Calculated properties

NiCu2Sn4 (C2/m), +1% uniaxial strain along [001]
functional: DFT (PBEsol)
lowest zone-centre optic mode frequency (negative when imaginary): 73.15 1/cm

orthorhombic Bi2TiO5 (#36)
functional: DFT (r2SCAN)
lowest zone-centre optic mode frequency (negative when imaginary): 59.03 1/cm

orthorhombic Sc2ZnAl3 (#25)
functional: MACE-MPA-0 (machine-learned potential)
lowest zone-centre optic mode frequency (negative when imaginary): 94.30 1/cm

rorisite (CaFCl) (#129), +2.4% (001) biaxial strain
functional: hybrid DFT (HSE06)
lowest zone-centre optic mode frequency (negative when imaginary): 114.5 1/cm

trigonal Zr2SnS2Se4 (#156)
functional: r2SCAN+D3(BJ)
lowest zone-centre optic mode frequency (negative when imaginary): 21.31 1/cm

CaB2O4 (Cccm)
functional: SevenNet-0 (machine-learned potential)
lowest zone-centre optic mode frequency (negative when imaginary): 112.8 1/cm

Sr4Sb2O (I4mm), +2.4% biaxial strain in the (001) plane, other dimensions held
functional: DFT (PBEsol)
lowest zone-centre optic mode frequency (negative when imaginary): 61.42 1/cm

Cs2AuCdI (P4/nmm)
functional: PET-OMat-S (machine-learned potential)
lowest zone-centre optic mode frequency (negative when imaginary): 15.63 1/cm

trigonal In2GaAlSb4 (#156)
functional: hybrid DFT (HSE06)
lowest zone-centre optic mode frequency (negative when imaginary): 31.86 1/cm

rhombohedral AuCu2Sn3 (#148)
functional: PET-OMat-S (machine-learned potential)
lowest zone-centre optic mode frequency (negative when imaginary): 56.92 1/cm

MgZn5CdS7 (Cm)
functional: DFT (PBEsol)
lowest zone-centre optic mode frequency (negative when imaginary): 41.74 1/cm

cubic Ba2GaBiO6 (#225)
functional: DFT (PBEsol)
lowest zone-centre optic mode frequency (negative when imaginary): -64.76 1/cm

wakefieldite (YVO4), -1.5% (001) biaxial strain
functional: DFT (r2SCAN)
lowest zone-centre optic mode frequency (negative when imaginary): 66.40 1/cm
⟨ε∞⟩: 4.012
directionally averaged long-wavelength refractive index: 2.003
birefringence n∥ − n⊥ relative to the optic axis: 0.182
observed: unstrained YVO4 (I41/amd): size of the birefringence 0.2268 (single crystal, at 589 nm, positive uniaxial); unstrained YVO4 (tetragonal, I41/amd): refractive index 2.1 (single crystal, average index)

hexagonal YAu5 (#191)
functional: hybrid DFT (HSE06)
lowest zone-centre optic mode frequency (negative when imaginary): -37.95 1/cm

trigonal Sn2SiS2Se4 (#156)
functional: DFT-LDA
remark: doubtful: differences from other cells or methods may come from unequal k-meshes, smearings or other settings
lowest zone-centre optic mode frequency (negative when imaginary): 21.71 1/cm

In5GaN6 (P31m)
functional: DFT (r2SCAN)
lowest zone-centre optic mode frequency (negative when imaginary): 92.81 1/cm
direction-averaged lattice contribution to the thermal conductivity at room temperature: 61.09 W/mK
κph(300 K) perpendicular to the c axis: 57.95 W/mK
κL,c(300 K): 67.36 W/mK
isotopically pure lattice thermal conductivity κ_pure at room temperature, averaged over x, y and z: 61.89 W/mK

trigonal Ga3AlN3As (#156), sheared by +1.2% between the [1-100] and [11-20] axes
functional: DFT (PBEsol)
lowest zone-centre optic mode frequency (negative when imaginary): 48.93 1/cm

cubic spinel ZnGa2O4, [110] axis strained by +3%, remaining dimensions unchanged
functional: GFN1-xTB (tight binding)
lowest zone-centre optic mode frequency (negative when imaginary): 52.31 1/cm

Cd5Se3Te2 (R3m), +1.5% uniaxial strain along [0001], other dimensions held
functional: DFT (PBEsol)
lowest zone-centre optic mode frequency (negative when imaginary): 21.56 1/cm

CO2-III (#64), at 4 GPa
functional: rVV10
lowest zone-centre optic mode frequency (negative when imaginary): 87.66 1/cm

tetragonal NbCo3Al2 (#123)
functional: DFT (r2SCAN)
lowest zone-centre optic mode frequency (negative when imaginary): 139.1 1/cm

chalcopyrite AgGaS2 (#122)
functional: hybrid DFT (HSE06)
lowest zone-centre optic mode frequency (negative when imaginary): 40.36 1/cm

tetragonal AuCu3Zn4 (#123), sheared by +4.5% between the [100] and [001] axes
functional: PET-OMat-S (machine-learned potential)
lowest zone-centre optic mode frequency (negative when imaginary): 70.82 1/cm

15R-SiC, at 5 GPa
functional: DFT (r2SCAN)
lowest zone-centre optic mode frequency (negative when imaginary): 170.9 1/cm
⟨ε∞⟩: 6.561
directionally averaged long-wavelength refractive index: 2.561
birefringence n∥ − n⊥ relative to the optic axis: 0.044
observed: SiC (15-layer polytype, R3m): size of the birefringence 0.0474 (doped, at 584 nm, interference fringes in a prism); SiC (15R, R3m) at ambient pressure: electronic permittivity 6.52 (in the basal plane, 300 K), refractive index 2.65 (in the basal plane)

tetragonal Ca2H2BrI (#99)
functional: PET-MAD-S 1.6+D3(BJ) (machine-learned potential)
lowest zone-centre optic mode frequency (negative when imaginary): 74.33 1/cm

InGa2BAs4 (R3m), -2.4% biaxial strain in the (0001) plane
functional: DFT (r2SCAN)
lowest zone-centre optic mode frequency (negative when imaginary): 41.31 1/cm

Mg6NiPtPd4 (I4/mmm), -1.6% uniaxial strain along [001]
functional: DFT (r2SCAN)
lowest zone-centre optic mode frequency (negative when imaginary): 83.81 1/cm

trigonal CaInAlGe2 (#156), in the unit cell of SrInAlGe2
functional: DFT (PBEsol)
lowest zone-centre optic mode frequency (negative when imaginary): 60.43 1/cm

Zr4S2Se5Te (P3m1)
functional: r2SCAN+rVV10
lowest zone-centre optic mode frequency (negative when imaginary): 17.13 1/cm

cubic LiTaF6 (#225)
functional: DFT (PBEsol)
lowest zone-centre optic mode frequency (negative when imaginary): 13.20 1/cm

tetragonal CaZnPN (#129)
functional: hybrid DFT (HSE06)
lowest zone-centre optic mode frequency (negative when imaginary): -164.1 1/cm

orthorhombic MgSn3Se4 (#65)
functional: DFT (PBEsol)
lowest zone-centre optic mode frequency (negative when imaginary): 44.80 1/cm